formula  symmetry  case  functional  bulk modulus B_0 [GPa]  experimental value
Ba₃NiON₂  P4/mmm  -  r2SCAN meta-GGA  68  -
La₈P₃NTe₄  R-3m  -  r2SCAN+rVV10  72  -
MgIn2Te4  P-42m  -  DFT (PBEsol)  27  -
Sr₈P₅Se  I-4  -  r2SCAN+rVV10  44  -
HgCdPCl  Pmma  -  r2SCAN+rVV10  32  -
Co₄CdIn₃  P4/mmm  on the lattice of Co4ZnIn3  r2SCAN meta-GGA  192  -
Ba₂GaAsN  P2₁/m  -  r2SCAN+rVV10  48  -
dolomite calcium magnesium dicarbonate  R-3  -  r2SCAN, Reuss's bound at 300 K  89  bulk modulus = 94.1 GPa (dolomite, single crystal, high-pressure single-crystal X-ray diffraction)
In₂S₂Se  Imm2  -  PET-OMAD-S (machine-learned potential)  23  -
GeF₄ (tetrafluorogermane)  I-43m  -  r2SCAN meta-GGA  10  -
Mn₃Si₃O₁₀  C2/c  -  r2SCAN+U  80  -
Zr2Mo2C3  C2/m  -  r2SCAN meta-GGA  217  -